Simulation summary

Within r2SCAN, rock-salt TiC (space group Fm-3m) is found to have a C$_{V}$,m at 50 K of 1.0 J/(mol K), a C$_{V}$,m at 100 K of 7.6 J/(mol K), a C$_{V}$,m at 200 K of 23.6 J/(mol K), a C$_{V}$,m at 298 K of 33.8 J/(mol K), a C$_{V}$,m at 600 K of 44.8 J/(mol K) and a C$_{V}$,m at 1000 K of 48.0 J/(mol K). When TiC (Fm-3m) is measured, the heat capacity is 33.9 J/(mol K) (300 K).
MnSnGeO6 (space group P42nm) was studied in r2SCAN+U, where its C$_{V}$,m at 50 K equals 11.7 J/(mol K), its C$_{V}$,m at 100 K equals 49.5 J/(mol K), its C$_{V}$,m at 200 K equals 117.0 J/(mol K), its C$_{V}$,m at 298 K equals 158.4 J/(mol K), its C$_{V}$,m at 600 K equals 203.4 J/(mol K) and its C$_{V}$,m at 1000 K equals 216.0 J/(mol K).
CrN$_{2}$ (space group P$\bar{6}$m2) was studied in r2SCAN, where its C$_{V}$,m at 50 K equals 0.6 J/(mol K), its C$_{V}$,m at 100 K equals 5.7 J/(mol K), its C$_{V}$,m at 200 K equals 24.0 J/(mol K), its C$_{V}$,m at 298 K equals 39.9 J/(mol K), its C$_{V}$,m at 600 K equals 62.1 J/(mol K) and its C$_{V}$,m at 1000 K equals 69.6 J/(mol K).
Within r2SCAN, LiGdO2 (space group Pnma) is found to have a C$_{V}$,m at 50 K of 12.4 J/(mol K), a C$_{V}$,m at 100 K of 32.4 J/(mol K), a C$_{V}$,m at 200 K of 64.4 J/(mol K), a C$_{V}$,m at 298 K of 79.6 J/(mol K), a C$_{V}$,m at 600 K of 94.0 J/(mol K) and a C$_{V}$,m at 1000 K of 97.6 J/(mol K).
PS2F (space group Pnna) was studied in r2SCAN+rVV10, where its C$_{V}$,m at 50 K equals 18.4 J/(mol K), its C$_{V}$,m at 100 K equals 38.0 J/(mol K), its C$_{V}$,m at 200 K equals 65.6 J/(mol K), its C$_{V}$,m at 298 K equals 79.2 J/(mol K), its C$_{V}$,m at 600 K equals 93.2 J/(mol K) and its C$_{V}$,m at 1000 K equals 97.2 J/(mol K).
Co$_{2}$Sb$_{2}$ScV (space group Pmn2$_{1}$) was studied in r2SCAN, where its C$_{V}$,m at 50 K equals 26.4 J/(mol K), its C$_{V}$,m at 100 K equals 78.0 J/(mol K), its C$_{V}$,m at 200 K equals 123.6 J/(mol K), its C$_{V}$,m at 298 K equals 136.8 J/(mol K), its C$_{V}$,m at 600 K equals 146.4 J/(mol K) and its C$_{V}$,m at 1000 K equals 148.2 J/(mol K).
Within r2SCAN, Na$_{2}$Al$_{2}$Si$_{3}$O$_{10}$·2H$_{2}$O (space group Fdd2) is found to have a C$_{V}$,m at 50 K of 55 J/(mol K), a C$_{V}$,m at 100 K of 143 J/(mol K), a C$_{V}$,m at 200 K of 267 J/(mol K), a C$_{V}$,m at 298 K of 347 J/(mol K), a C$_{V}$,m at 600 K of 462 J/(mol K) and a C$_{V}$,m at 1000 K of 513 J/(mol K). When it is measured, the heat capacity is 359.23 J/(mol K) for Na2Al2Si3O10(H2O)2 (natrolite, 298.15 K).
Within r2SCAN, Cd3BeO4 (space group Pmn21) is found to have a C$_{V}$,m at 50 K of 41.6 J/(mol K), a C$_{V}$,m at 100 K of 73.6 J/(mol K), a C$_{V}$,m at 200 K of 124.8 J/(mol K), a C$_{V}$,m at 298 K of 155.2 J/(mol K), a C$_{V}$,m at 600 K of 185.6 J/(mol K) and a C$_{V}$,m at 1000 K of 194.4 J/(mol K).
Ba$_{3}$LiO$_{6}$Sb (space group R$\bar{3}$c) was studied in r2SCAN, where its C$_{V}$,m at 50 K equals 60 J/(mol K), its C$_{V}$,m at 100 K equals 126 J/(mol K), its C$_{V}$,m at 200 K equals 199 J/(mol K), its C$_{V}$,m at 298 K equals 232 J/(mol K), its C$_{V}$,m at 600 K equals 262 J/(mol K) and its C$_{V}$,m at 1000 K equals 270 J/(mol K).
Within r2SCAN, Gd$_{2}$O$_{9}$W$_{2}$ (space group P$\bar{1}$) is found to have a C$_{V}$,m at 50 K of 48 J/(mol K), a C$_{V}$,m at 100 K of 114 J/(mol K), a C$_{V}$,m at 200 K of 198 J/(mol K), a C$_{V}$,m at 298 K of 244 J/(mol K), a C$_{V}$,m at 600 K of 298 J/(mol K) and a C$_{V}$,m at 1000 K of 313 J/(mol K).
MnNbSi (space group P$\bar{6}$2m) was studied in r2SCAN, where its C$_{V}$,m at 50 K equals 8.4 J/(mol K), its C$_{V}$,m at 100 K equals 31.5 J/(mol K), its C$_{V}$,m at 200 K equals 56.4 J/(mol K), its C$_{V}$,m at 298 K equals 65.4 J/(mol K), its C$_{V}$,m at 600 K equals 72.3 J/(mol K) and its C$_{V}$,m at 1000 K equals 73.8 J/(mol K).
Within r2SCAN, F$_{8}$Na$_{3}$Pa (space group I4/mmm) is found to have a C$_{V}$,m at 50 K of 53 J/(mol K), a C$_{V}$,m at 100 K of 136 J/(mol K), a C$_{V}$,m at 200 K of 228 J/(mol K), a C$_{V}$,m at 298 K of 262 J/(mol K), a C$_{V}$,m at 600 K of 289 J/(mol K) and a C$_{V}$,m at 1000 K of 295 J/(mol K).
Within r2SCAN, Cr$_{2}$S$_{4}$V (space group C2/m) is found to have a C$_{V}$,m at 50 K of 18.9 J/(mol K), a C$_{V}$,m at 100 K of 70.0 J/(mol K), a C$_{V}$,m at 200 K of 131.6 J/(mol K), a C$_{V}$,m at 298 K of 152.6 J/(mol K), a C$_{V}$,m at 600 K of 168.7 J/(mol K) and a C$_{V}$,m at 1000 K of 172.2 J/(mol K).
La$_{2}$O$_{7}$Si$_{2}$ (space group P2$_{1}$/c) was studied in r2SCAN, where its C$_{V}$,m at 50 K equals 40 J/(mol K), its C$_{V}$,m at 100 K equals 89 J/(mol K), its C$_{V}$,m at 200 K equals 155 J/(mol K), its C$_{V}$,m at 298 K equals 195 J/(mol K), its C$_{V}$,m at 600 K equals 245 J/(mol K) and its C$_{V}$,m at 1000 K equals 263 J/(mol K).
Within r2SCAN+rVV10, Cd$_{4}$HgTe$_{5}$ (space group R3m) is found to have a C$_{V}$,m at 50 K of 137 J/(mol K), a C$_{V}$,m at 100 K of 206 J/(mol K), a C$_{V}$,m at 200 K of 237 J/(mol K), a C$_{V}$,m at 298 K of 244 J/(mol K), a C$_{V}$,m at 600 K of 248 J/(mol K) and a C$_{V}$,m at 1000 K of 249 J/(mol K).
Ni$_{4}$Sb$_{4}$Ti$_{3}$ (space group I$\bar{4}$2m) was studied in r2SCAN, where its C$_{V}$,m at 50 K equals 54 J/(mol K), its C$_{V}$,m at 100 K equals 150 J/(mol K), its C$_{V}$,m at 200 K equals 230 J/(mol K), its C$_{V}$,m at 298 K equals 253 J/(mol K), its C$_{V}$,m at 600 K equals 268 J/(mol K) and its C$_{V}$,m at 1000 K equals 273 J/(mol K).